Reported measurements

- GdVO4 (I41/amd, 24 atoms per cell, diffraction): cell volume V (lab-measured) 327.2 Å³, or 13.63 Å³ per atom
- SnH16C4I4N2O2 (Pnma, Z = 4, 296 K, diffraction): cell volume V (lab-measured) 1629 Å³, or 14.04 Å³ per atom
- Lu2Cu2O5 (Pna21, 36 atoms per cell, diffraction): cell volume V (lab-measured) 449.9 Å³, or 12.50 Å³ per atom
- MnB2 (P6/mmm, 3 atoms per cell, powder, 300 K, X-ray diffraction): cell volume V (lab-measured) 23.78 Å³, or 7.93 Å³ per atom
- Gd (α, hcp, P63/mmc, 2 atoms per cell): cell volume V (lab-measured) 66.21 Å³, or 33.10 Å³ per atom
- Rb2Se (cubic, Fm-3m, Z = 4): cell volume V (lab-measured) 513.9 Å³, or 42.83 Å³ per atom
- CrTe (NiAs type (B8), P63/mmc, 4 atoms per cell): cell volume V (lab-measured) 85.19 Å³, or 21.30 Å³ per atom
- Dy3Ga2(GaO4)3 (garnet, Ia-3d, 160 atoms per cell, 298 K): cell volume V (lab-measured) 1864 Å³, or 11.65 Å³ per atom
- Al4C3 (rhombohedral, R-3m, hexagonal axes, Z = 3): cell volume V (lab-measured) 238.8 Å³, or 11.37 Å³ per atom
- Ba3NaOs2O9 (P63/mmc, Z = 2, 293 K, diffraction): cell volume V (lab-measured) 430.4 Å³, or 14.35 Å³ per atom
- SrPtAs (P63/mmc, 6 atoms per cell, single crystal, 298 K, single-crystal X-ray diffraction): cell volume V (lab-measured) 139.7 Å³, or 23.28 Å³ per atom
- VFeSb (F-43m, 12 atoms per cell, powder): cell volume V (lab-measured) 197.1 Å³, or 16.43 Å³ per atom